Simulation summary

* BiGaTe2 (R-3m): r2SCAN+rVV10 computed band gap 0.19 eV
* CoGa2O6Ti (R3): r2SCAN+U nearest neighbours (Ga–O) 1.90 Å, nearest neighbours (Ti–O) 1.91 Å, nearest neighbours (Co–O) 2.02 Å
* I4OTa4Te9 (C2/c): r2SCAN+rVV10 volume 32.5 Å³/atom; vs experiment: volume 31.80 Å³/atom (298 K, diffraction)
* GaPt2Sc2 (Immm): r²SCAN elastic constant (C44) 17.8 GPa, elastic constant (C55) 33.7 GPa, elastic constant (C66) 53.8 GPa
* ordered KRu2As1.5P0.5 (Amm2): HSE density of states within about 0.2 eV of the Fermi level 0.367 states/eV per atom
* Ca0.508Mg0.492S (Fm-3m), random alloy: r²SCAN mean nearest neighbour distances (Mg–S) 2.68 Å, mean nearest neighbour distances (Ca–S) 2.79 Å
* TiMnCo2 (P4/mmm): DFT-LDA volume 11.4 Å³/atom
* Ca2MgPt3Si4 (P-4m2): r²SCAN computed band gap 0.00 eV
* PdRbSe (C2/m): r2SCAN+rVV10 reflectance (450 nm) 14 %, reflectance (550 nm) 21 %, reflectance (633 nm) 36 %, reflectance (650 nm) 37 %
* ordered CsK0.5Rb0.5Se0.75S0.25 (Fmm2): HISS transverse speed of sound in a polycrystal 1.297 km/s, elastic Debye temperature 122.5 K
* Br6IrNaRb2 (C2/m): GGA-PBEsol volume 32.8 Å³/atom
* CeRbSe2 (R-3m): r2SCAN+rVV10 electron mass (in the ab plane) 11 m_e
* Al2Ru3Ti (P4/mmm): r²SCAN electrons per atom (filled shells, Ti 3d) 2.7, band centre from the Fermi level (filled shells, Ti 3d) -2.29 eV, electrons per atom (filled shells, Ru 4d) 7.5, band centre from the Fermi level (filled shells, Ru 4d) -2.20 eV, electrons per atom (filled shells, Al 3p) 2.0, band centre from the Fermi level (filled shells, Al 3p) -3.53 eV
* Al3V2 (P-1): GGA-PBEsol lattice constant a 3.349 Å, lattice constant b 4.869 Å, lattice constant c 4.943 Å, density 4.265 g/cm³, mean distance to the nearest neighbour 2.585 Å, mean distance from Al to its 12 nearest neighbours 2.755 Å
* D0a Cu3Ti (121): r²SCAN work function 4.34 eV
* F-43m ZnS(110) with a P-3m1 Sb2Te(0001) overlayer: r2SCAN+rVV10 shortest distance across 2.89 Å, interface dipole -0.541 eV
* scheelite-type CaMoO4 (I41/a): revPBE+D3 highest phonon at Γ with LO-TO splitting 892 cm⁻¹
* Ag3AuGa2In2Te8 (P-4): strained cells' levels (r2SCAN, without spin-orbit coupling) holes' deformation potential 2.7 eV
* AgGaO4Zn2 (I-42m), at 4 GPa: HSE computed band gap 1.65 eV
* ZnInGaTe2Se2 (C2): r²SCAN energy of formation -0.60 eV/atom
* AlPtSi (F-43m): r²SCAN colour CIELAB (L*) 70, colour CIELAB (a*) 33, colour CIELAB (b*) 27, colour CIELAB (C*) 43
* BaCoO2 (I-42d): r²SCAN density 6.20 g/cm³, energy above competing phases 92 meV/atom, cohesive energy 5.04 eV/atom
* melt-quenched amorphous SiZrOxNy (Si:Zr = 93:7, O:N = 13:87): r2SCAN+rVV10 (remark: a learned potential made the glass) density 3.18 g/cm³
* Cu6InSn (P-6m2), superlattice period 1 + 1: r²SCAN density of states within about 0.4 eV of the Fermi level 0.282 states/eV per atom